Computed values

[r2SCAN meta-GGA] Zn2SiO4 (I-42m): Cv (T = 50 K) = 20.3 J/(mol K), Cv (T = 100 K) = 52.5 J/(mol K), Cv (T = 200 K) = 95.9 J/(mol K), Cv (T = 298 K) = 122.5 J/(mol K), Cv (T = 600 K) = 156.1 J/(mol K), Cv (T = 1000 K) = 167.3 J/(mol K) [measured: Zn2SiO4 (R-3): heat capacity 123.3 J/(mol K) (298.15 K, evaluated compilation)]
[r2SCAN meta-GGA] Ti3V3Ga2 (Pmm2): ΔE_hull = 47 meV atom⁻¹, E_coh = 4.51 eV per atom, electronic DOS g(EF) = 0.85 per eV per atom, bare electronic specific heat coefficient γ = 16.00 mJ/(mol K²), volumetric mass density = 5.96 g/cm³
[PET-OMAD-S (machine-learned potential)] Pt4MgY3Sb4 (P-43m): mean coefficient of linear thermal expansion at room temperature = 10.68 ppm/°C, average Grüneisen parameter at room temperature = 1.867, heat capacity at constant pressure (300 K) = 293.3 J/(mol K), standard entropy at 298.15 K = 466.6 J/(mol K)
[r2SCAN meta-GGA] Nb3ZnBa4O12 (Im-3m): ΔE_hull = 43 meV atom⁻¹, E_coh = 6.16 eV per atom, electronic DOS g(EF) = 0.25 per eV per atom, bare electronic specific heat coefficient γ = 11.6 mJ/(mol K²), volumetric mass density = 6.54 g/cm³
[PBEsol+DMFT] VTiSTe3 (P3m1): electronic specific heat coefficient = 48.420 mJ/(mol K²)
[harmonic phonons (r2SCAN, with PBEsol+U's Born charges)] Li3MgNiO2F3 (I4mm): band-edge frequency ratio f_upper/f_lower of the first phononic bandgap calculated with r2SCAN (1 if no gap exists) = 1, E_ZPE (r2SCAN) = 62.9 meV atom⁻¹, harmonic vibrational entropy at 298 K from r2SCAN = 174 J/(mol K), r2SCAN harmonic phonon heat capacity at 298 K = 198 J/(mol K), volumetric lattice heat capacity CV/V at 298 K from r2SCAN harmonic phonons = 3.83 MJ/(m³·K)
[PBEsol+DMFT] ZrTiMn2Co2 (Imm2): electronic specific heat coefficient = 33.978 mJ/(mol K²)
[r2SCAN meta-GGA] Hf5La (P-62m): ΔE_hull = 160 meV atom⁻¹, E_coh = 5.80 eV per atom, electronic DOS g(EF) = 0.86 per eV per atom, bare electronic specific heat coefficient γ = 12.12 mJ/(mol K²), volumetric mass density = 11.76 g/cm³, heat of formation with spin-orbit effects included = 0.162 eV per atom
[r2SCAN meta-GGA] Sn2ZnY6 (P-62m): ΔE_hull = 15 meV atom⁻¹, E_coh = 4.22 eV per atom, electronic DOS g(EF) = 0.52 per eV per atom, bare electronic specific heat coefficient γ = 10.98 mJ/(mol K²), volumetric mass density = 5.44 g/cm³, heat of formation with spin-orbit effects included = -0.590 eV per atom
[PBEsol+DMFT] Sn3InRh2 (Fmm2): electronic specific heat coefficient = 6.882 mJ/(mol K²)
[PBEsol+DMFT] ordered TiSe1.5Te0.5 (P-6m2): electronic specific heat coefficient = 2.586 mJ/(mol K²)
[r2SCAN meta-GGA] ordered In0.8Al0.2As (I-4m2): lowest zone-centre optic mode frequency (negative when imaginary) = 45.99 1/cm, mean coefficient of linear thermal expansion at room temperature = 4.534 ppm/°C, average Grüneisen parameter at room temperature = 0.582, heat capacity at constant pressure (300 K) = 46.98 J/(mol K), standard entropy at 298.15 K = 73.38 J/(mol K)
[PBEsol+DMFT] Ir2CoAl3 (P4/mmm): electronic specific heat coefficient = 6.504 mJ/(mol K²)
[PET-OMAD-S (machine-learned potential)] LiAlSi (F-43m): lowest zone-centre optic mode frequency (negative when imaginary) = 343.4 1/cm, mean coefficient of linear thermal expansion at room temperature = 11.01 ppm/°C, average Grüneisen parameter at room temperature = 1.050, heat capacity at constant pressure (300 K) = 63.99 J/(mol K), standard entropy at 298.15 K = 61.83 J/(mol K)
[r2SCAN meta-GGA] ordered Hg0.5Cd0.5S0.5Te0.5 (R3m): lowest zone-centre optic mode frequency (negative when imaginary) = 21.01 1/cm, mean coefficient of linear thermal expansion at room temperature = 8.778 ppm/°C, average Grüneisen parameter at room temperature = 0.930, heat capacity at constant pressure (300 K) = 48.40 J/(mol K), standard entropy at 298.15 K = 92.94 J/(mol K)
[DFT (PBEsol)] Ca2MgPAs (Cmc21): lowest zone-centre optic mode frequency (negative when imaginary) = 95.35 1/cm, mean clamped-ion dielectric constant = 8.771, mean coefficient of linear thermal expansion at room temperature = 12.75 ppm/°C, average Grüneisen parameter at room temperature = 1.166, heat capacity at constant pressure (300 K) = 116.90 J/(mol K), standard entropy at 298.15 K = 151.70 J/(mol K)